DFT results

When Rh<sub>4</sub>CuGa<sub>5</sub> (P4/mmm) is calculated with DFT (r2SCAN), the G-modulus is 68.8 GPa, the elastic modulus (E) is 184 GPa, the transverse contraction ratio is 0.34, the theoretical density is 10.2 g/cm^3, the bulk modulus under hydrostatic loading is 188 GPa and the elastic anisotropy (universal index) is 0.07.
We ran DFT (r2SCAN) on Sc2ZrAu3 (P2/m) and found that its per-atom electron population of the occupied Sc(3d) states is 1.9, its occupied Sc 3d band center relative to the Fermi level is -2.34 eV, its per-atom electron population of the occupied Zr(4d) states is 3.2, its occupied Zr 4d band center relative to the Fermi level is -2.23 eV, its per-atom electron population of the occupied Au(5d) states is 9.6 and its occupied Au 5d band center relative to the Fermi level is -5.23 eV.
We ran DFT (r2SCAN) on YMg<sub>2</sub>Cr<sub>3</sub>S<sub>8</sub> (R-3m) and found that its maximum sphere-projected spin moment is 2.80 μ_B.
We ran r2SCAN+rVV10 on EuBrCl (Pnma) and found that its ΔE<sub>hull</sub> is 0.0 meV per atom, its cohesion energy is 4.35 eV/atom and its theoretical density is 5.65 g/cm^3.
We ran DFT (r2SCAN) on tin-119 Mössbauer spectra of Ru<sub>2</sub>InSn (Fm-3m) and found that its δ<sub>IS</sub> (Sn, rel. to CaSnO<sub>3</sub> or SnO<sub>2</sub>) is 1.20 mm/s and its Mössbauer quadrupole splitting of tin is 0.00 mm/s.
We ran DFT (r2SCAN) on lutetium disilicate (P4<sub>3</sub>2<sub>1</sub>2) and found that its electron band mass is 0.50 mₑ.
We ran r2SCAN+rVV10 on La<sub>4</sub>Sb<sub>2</sub>PN<sub>2</sub> (C2/m) and found that its mean imaginary part of the interband dielectric function from 800 to 2500 nm is 3.6.
When antimony-121 Mössbauer spectra of trigonal GST427 is calculated with r2SCAN+rVV10, the chemical isomer shift of antimony with respect to InSb is -5.99 mm/s.
When ordered BaTe<sub>0.5</sub>S<sub>0.5</sub> (P4/mmm) is calculated with r2SCAN+rVV10, the average volume per atom is 38 Å^3/atom.
We ran r2SCAN+rVV10 on Li(N<sub>2</sub>H<sub>4</sub>)<sub>2</sub>(BH<sub>4</sub>) (Pca2<sub>1</sub>) and found that its electron band mass is 2.00 mₑ.
Experiment gives GdPt2Si2 (P4/nmm) a volume of 17.17 Å³/atom (diffraction). When GdPt<sub>2</sub>Si<sub>2</sub> (P4/nmm) is calculated with r2SCAN+rVV10, the average volume per atom is 17 Å^3/atom.
We ran DFT (r2SCAN) on Sr3MgRu2O9 (P21/c) and found that its theoretical density is 5.76 g/cm^3.